When Ba8P3NI4 (space group R-3m) is calculated with r2SCAN+rVV10, the volume is 37.8 Å³/atom.

When FeCo2AlC (space group P4/mmm) (+1% biaxial strain in the (100) plane) is calculated with r2SCAN meta-GGA, the volume is 10.7 Å³/atom.

We ran r2SCAN+rVV10 on Ruddlesden-Popper distrontium titanate (space group I4/mmm) and found that its volume is 13.5 Å³/atom. Experimentally, it has a volume of 13.58 Å³/atom (diffraction).

When NH4Mo6S12·3NH3 (space group Pm) is calculated with r2SCAN+rVV10, the volume is 14.2 Å³/atom.

When CuCdAs (space group P63mc) is calculated with HSE06 hybrid DFT, the volume is 21.1 Å³/atom.

When ZnScO (space group I4/mmm) is calculated with r2SCAN meta-GGA, the volume is 14.7 Å³/atom.

We ran r2SCAN meta-GGA on La4ThN4 (space group R-3m) and found that its volume is 20.9 Å³/atom.

We ran r2SCAN meta-GGA on ZnZr4N2S (space group P-6m2) and found that its volume is 15.6 Å³/atom.

We ran HSE06 hybrid DFT on YCu2GeP (space group I4mm) and found that its volume is 16.1 Å³/atom.

When Mn3Si (trimanganese silicide) (space group Pm-3m) is calculated with HISS (remark: doubtful), the volume is 16.7 Å³/atom. Measurements on Mn3Si (Fm-3m) find a volume of 11.71 Å³/atom (diffraction).

We ran PET-OMAD-S+D3(BJ) (machine-learned potential) on ordered CdS0.6Te0.4 (space group I-4m2) (-2.25% uniaxial strain along [001]) and found that its volume is 27.2 Å³/atom.

When BaSrIn4O8 (space group Pm) (at 8 GPa) is calculated with SevenNet-l3i5 (machine-learned potential), the volume is 14.8 Å³/atom.

We ran r2SCAN meta-GGA on NiPtP (space group P21/m) and found that its volume is 13.1 Å³/atom.

When Ac3AuSiS7 (space group P63) is calculated with r2SCAN+rVV10, the volume is 24.6 Å³/atom.

When Y2ScSe4 (space group Imma) is calculated with r2SCAN+rVV10, the volume is 25.0 Å³/atom.

We ran r2SCAN meta-GGA on Sr3Rh2Ge7 (space group Cmmm) and found that its volume is 21.5 Å³/atom.

We ran HSE06 hybrid DFT on PdTe2 (space group P-3m1) (+2% uniaxial strain along [11-20]) and found that its volume is 24.6 Å³/atom. Measurements on unstrained PdTe2 (P-3m1) find a volume of 23.90 Å³/atom (113 K, diffraction).

When ordered Cd0.8Zn0.2S (space group R3m) is calculated with r2SCAN meta-GGA, the volume is 24.2 Å³/atom.

When SrCoGa3 (space group P63/mmc) is calculated with r2SCAN meta-GGA, the volume is 19.1 Å³/atom.

When In3BN2P2 (space group P-4m2) is calculated with BEEF-vdW, the volume is 17.3 Å³/atom.

We ran r2SCAN meta-GGA on HAlSeO5 (space group C2/c) and found that its volume is 10.5 Å³/atom.

When Co2Al2Si (space group P-3m1) is calculated with WC, the volume is 12.8 Å³/atom.

We ran r2SCAN+rVV10 on VO2F (vanadium dioxide fluoride) (space group Pbcm) and found that its volume is 14.0 Å³/atom.

We ran r2SCAN+rVV10 on La3Se5 (space group P63/mcm) and found that its volume is 26.7 Å³/atom.